{"compound": "VTe₂", "system": "sheet", "method": "PBE+D3(BJ)", "mean density of states in a window of roughly ±0.2 eV centred on E_F [states/eV per atom]": 0.617, "spin polarization near E_F [%]": -18.93, "highest spin moment of any atom [μB]": 0.719}
{"compound": "γ''-NbNi3", "space_group": "I4/mmm", "method": "GGA-PBEsol", "mean density of states in a window of roughly ±0.2 eV centred on E_F [states/eV per atom]": 0.412, "Fermi-surface average of v_F [10⁵ m/s]": 4.076, "arithmetic mean of the Voigt and Reuss shear moduli [GPa]": 100.0, "aggregate Young's modulus Y (VRH) [GPa]": 262.6, "elastic stiffness constant C11 [GPa]": 323.0, "elastic stiffness constant C12 [GPa]": 201.4}
{"compound": "L12 PdCu₃ (111) surface", "space_group": "Pm3̄m", "system": "slab thickness = 8.6 Å", "method": "GGA-PBE", "mean density of states in a window of roughly ±0.2 eV centred on E_F [states/eV per atom]": 0.322}
{"compound": "O3-NaTiO₂", "space_group": "R3̄m", "method": "GGA-PBEsol", "mean density of states in a window of roughly ±0.2 eV centred on E_F [states/eV per atom]": 0.490, "Fermi-surface average of v_F [10⁵ m/s]": 3.191, "arithmetic mean of the Voigt and Reuss shear moduli [GPa]": 87.93, "aggregate Young's modulus Y (VRH) [GPa]": 216.6, "elastic stiffness constant C11 [GPa]": 291.5, "elastic stiffness constant C12 [GPa]": 76.55}
{"compound": "trigonal HfZrCO", "space_group": "P3m1", "method": "GGA-PBE", "mean density of states in a window of roughly ±0.2 eV centred on E_F [states/eV per atom]": 0.247, "Fermi-surface average of v_F [10⁵ m/s]": 3.804}
{"compound": "cubic ordered RuGe₀.₅Si₀.₅", "space_group": "Fm3̄m", "method": "r2SCAN+D3(BJ)", "mean density of states in a window of roughly ±0.2 eV centred on E_F [states/eV per atom]": 0.140, "direction-averaged ω_p [eV]": 6.215, "ρ × λ (directional average) [10⁻¹⁶ Ω m²]": 14.98}
{"compound": "trigonal TiRhAl₂", "space_group": "P3m1", "system": "cell parameters taken from TiAgAl₂", "method": "GGA-PBEsol", "mean density of states in a window of roughly ±0.2 eV centred on E_F [states/eV per atom]": 0.896, "Fermi-surface average of v_F [10⁵ m/s]": 2.563, "direction-averaged ω_p [eV]": 3.740, "ω_p (basal plane) [eV]": 3.933, "bare c-axis plasma frequency ω_p,c [eV]": 3.320, "ρ × λ (directional average) [10⁻¹⁶ Ω m²]": 10.02}
{"compound": "cubic RuAl", "space_group": "Pm3̄m", "system": "cell parameters taken from NiAl", "method": "RPBE", "mean density of states in a window of roughly ±0.2 eV centred on E_F [states/eV per atom]": 0.712, "Fermi-surface average of v_F [10⁵ m/s]": 6.047, "arithmetic mean of the Voigt and Reuss shear moduli [GPa]": 143.9, "aggregate Young's modulus Y (VRH) [GPa]": 372.8, "elastic stiffness constant C11 [GPa]": 451.4, "elastic stiffness constant C12 [GPa]": 230.0, "experimental value": "unstrained RuAl (Pm-3m): shear modulus = 106 GPa (polycrystal, experimental column of Table 8), Young's modulus = 267 GPa"}
{"compound": "hcp Tl", "system": "pressure: 2 GPa", "method": "GGA-PBEsol", "mean density of states in a window of roughly ±0.2 eV centred on E_F [states/eV per atom]": 0.391, "Fermi-surface average of v_F [10⁵ m/s]": 12.21, "arithmetic mean of the Voigt and Reuss shear moduli [GPa]": 7.43, "aggregate Young's modulus Y (VRH) [GPa]": 21.19, "elastic stiffness constant C11 [GPa]": 52.12, "elastic stiffness constant C12 [GPa]": 45.47, "experimental value": "Tl (hcp, P63/mmc) at ambient pressure: Young's modulus = 7.85 GPa; Tl (hexagonal, P63/mmc) at ambient pressure: shear modulus = 2.8 GPa, C12 = 35.4 GPa (single crystal, 298 K, adiabatic); Tl (α-Tl, hcp, P63/mmc) at ambient pressure: C11 = 41.9 GPa"}
{"compound": "trigonal Hf₂ZrC₂N", "space_group": "P3m1", "method": "GGA-PBE", "mean density of states in a window of roughly ±0.2 eV centred on E_F [states/eV per atom]": 0.167}
{"compound": "A15 Nb₃Ga", "system": "cell parameters taken from Nb₃Sn", "method": "GGA-PBEsol", "mean density of states in a window of roughly ±0.2 eV centred on E_F [states/eV per atom]": 1.607}
{"compound": "tetragonal Zr₂Ag", "space_group": "I4/mmm", "method": "GGA-PBE", "mean density of states in a window of roughly ±0.2 eV centred on E_F [states/eV per atom]": 0.643}
{"compound": "Hf3SSe2Te3", "space_group": "Cm", "method": "rev-vdW-DF2", "mean density of states in a window of roughly ±0.2 eV centred on E_F [states/eV per atom]": 0.201}
{"compound": "tetragonal NbWSi₄", "space_group": "P4/mmm", "method": "r2SCAN meta-GGA", "mean density of states in a window of roughly ±0.2 eV centred on E_F [states/eV per atom]": 0.219, "arithmetic mean of the Voigt and Reuss shear moduli [GPa]": 175.4, "aggregate Young's modulus Y (VRH) [GPa]": 409.7, "elastic stiffness constant C11 [GPa]": 344.0, "elastic stiffness constant C12 [GPa]": 137.0, "elastic stiffness constant C13 [GPa]": 102.7}
{"compound": "NaZnGe", "space_group": "P4/nmm", "system": "on the lattice of NaAlGe", "method": "r2SCAN meta-GGA", "mean density of states in a window of roughly ±0.2 eV centred on E_F [states/eV per atom]": 0.379, "direction-averaged ω_p [eV]": 4.761, "ω_p (basal plane) [eV]": 5.484, "bare c-axis plasma frequency ω_p,c [eV]": 2.804, "ρ × λ (directional average) [10⁻¹⁶ Ω m²]": 16.28, "in-plane ρ_0 × λ (⊥ c) [10⁻¹⁶ Ω m²]": 12.91}
{"compound": "RuAgRh2", "space_group": "P3m1", "system": "on the lattice of RuAgCu2", "method": "GGA-PBEsol", "mean density of states in a window of roughly ±0.2 eV centred on E_F [states/eV per atom]": 1.234, "Fermi-surface average of v_F [10⁵ m/s]": 3.284, "direction-averaged ω_p [eV]": 6.301, "ω_p (basal plane) [eV]": 6.899, "bare c-axis plasma frequency ω_p,c [eV]": 4.891, "ρ × λ (directional average) [10⁻¹⁶ Ω m²]": 5.958}